Simulation summary

Task: estimate the optB88-vdW result for trigonal Pb₃HgS₂Te₂ (P3m1) (with the lattice vectors of Cd₃HgS₂Te₂) (remark: doubtful: the gap is so narrow that the bands may be crossed or inverted).
Answer: theoretical E_g^dir 0.391 eV

Q: What does DFT-HSE06 give for rhombohedral Cs₄ZnSb₂ (R3̄m) (with the lattice vectors of Fr₄ZnSb₂)?
A: The theoretical E_g^dir is 1.483 eV.

Task: estimate the r2SCANh result for orthorhombic In₃Al₂P₃As₂ (Imm2) ((001) plane strained biaxially by -1%).
Answer: theoretical E_g^dir 1.769 eV

Task: estimate the DD-r2SCANH result for Cs3Li3P2 (R-3m).
Answer: theoretical E_g^dir 2.995 eV

Task: estimate the r2SCAN+rVV10 result for hexagonal InS (P6̄m2).
Answer: theoretical E_g^dir 1.224 eV
Measurements on InS (orthorhombic, Pnnm) find a smallest direct gap of 2.58 eV (single crystal, 10 K, optical absorption).

Task: estimate the SOGGA11-X result for monoclinic InAl₂P₂Sb (Cm) (uniaxial strain ∥ [100]: +2.4%).
Answer: theoretical E_g^dir 3.345 eV

Q: What does DFT-HSE06 give for rhombohedral CdZn₄SeTe₄ (R3m) (+2.4% biaxial strain parallel to (101̄0), zero out-of-plane strain)?
A: The theoretical E_g^dir is 1.076 eV, the E_strain is 11.17 meV per atom and the mean in-plane stress (negative in compression) is 2.433 GPa.

Task: estimate the AM05 result for Sr3Ti2SnO9 (P-3m1).
Answer: theoretical E_g^dir 2.665 eV

Q: What does DFT-r2SCAN give for orthorhombic Pd₃ZnO₆ (Cmmm)?
A: The theoretical E_g^dir is 0.343 eV.

Q: What does ωB97X give for monoclinic C₆H₅N₃OS (P2₁)?
A: The theoretical E_g^dir is 8.346 eV.

Q: What does DFT-HSE06 give for chalcopyrite AgFeSe2 (I-42d)?
A: The theoretical E_g^dir is 1.819 eV and the maximum local spin moment is 3.797 Bohr magnetons.

Q: What does DFT-HSE06 give for Ge4S2SeTe (P4mm)?
A: The theoretical E_g^dir is 0.660 eV and the hole conductivity effective mass (directional harmonic mean) is 0.119 m0.

Q: What does DFT-HSE06 give for Cd2GeO4 (C2/m) (on the lattice of Cd2HfO4)?
A: The theoretical E_g^dir is 1.474 eV.

Task: estimate the DFT-HSE06 result for hexagonal La₂O₃ (uniaxial strain ∥ [11̄00]: +1%).
Answer: theoretical E_g^dir 5.404 eV
As measured, La2O3 (C-form, Ia-3) has an optical gap of 5.6 eV (film, onset of strong absorption, UV absorption edge).

Task: estimate the r2SCAN0 result for Cu3Al2InSe6 (C2).
Answer: theoretical E_g^dir 2.532 eV

Task: estimate the HISS+SOC result for tetragonal AgCuCdSnS₄ (I4̄).
Answer: theoretical E_g^dir 1.579 eV

Q: What does SCAN give for orthorhombic Sr₂CdAsSb (Cmc2₁)?
A: The theoretical E_g^dir is 0.604 eV.

Q: What does r2SCAN+rVV10 give for tetragonal CO₂ (P4₂/mnm) (4 GPa)?
A: The theoretical E_g^dir is 7.752 eV.

Task: estimate the DFT-r2SCAN result for triclinic SrCl₄ (P1̄).
Answer: theoretical E_g^dir 3.076 eV

Q: What does HISS give for rhombohedral Li₇TaO₆ (R3) ((0001) plane strained biaxially by -1.2%)?
A: The theoretical E_g^dir is 7.238 eV.

Task: estimate the DD-r2SCANH result for InGaP2 (P3m1) (at 1.5 GPa).
Answer: theoretical E_g^dir 1.583 eV
As measured, Ga0.5In0.5P (alloy, F-43m) at ambient pressure has a band gap of 1.9 eV (298 K, direct, random alloy (disordered Ga/In)).

Q: What does DFT-HSE06 give for orthorhombic ScCuO₃ (Pbcm) (with the lattice vectors of YCuO₃)?
A: The theoretical E_g^dir is 2.462 eV and the optical transition energy (median) is 4.697 eV.

Q: What does DFT-PBEsol give for hexagonal RbYbS₂ (P6₃/mmc) (remark: 4f levels left out)?
A: The theoretical E_g^dir is 2.956 eV.

Task: estimate the DD-RSH-CAM result for 4H-SiC (P6₃mc) ((0001) plane strained biaxially by -1.2%).
Answer: theoretical E_g^dir 4.609 eV
Measurements on unstrained SiC (3C, F-43m) find a smallest direct gap of 6.0 eV (298 K).

Q: What does optB88-vdW give for matlockite-type BaFBr (P4/nmm)?
A: The theoretical E_g^dir is 5.226 eV.
In the lab, it shows an optical gap of 7.6 eV (excitation spectrum threshold).

Task: estimate the DFT-HSE06 result for Y2SnTe4 (Cm).
Answer: theoretical E_g^dir 1.285 eV and hole conductivity effective mass (directional harmonic mean) 0.779 m0

Task: estimate the DFT-PBEsol result for Sr2La2O2Te3 (C2/m).
Answer: theoretical E_g^dir 1.291 eV

Q: What does TASK give for CaZn2P2 (P-3m1) (+4.5% uniaxial strain along [11-20])?
A: The theoretical E_g^dir is 1.580 eV.

Task: estimate the GW (G₀W₀@HSE06) result for Ba2PH (P4/nmm) (on the lattice of Ba2AsH).
Answer: theoretical E_g^dir 1.746 eV

Q: What does HSE06+D3 give for monoclinic C₂HgN₂S₂ (C2/m) (2 GPa)?
A: The theoretical E_g^dir is 3.504 eV.

Q: What does DFT-HSE06 give for monoclinic CaV₂O₆ (C2/m) (uniaxial strain ∥ [001]: +1%)?
A: The theoretical E_g^dir is 4.536 eV.

Q: What does LMBJ give for orthorhombic Mg₂HgSe₂Te (Cmc2₁)?
A: The theoretical E_g^dir is 2.304 eV.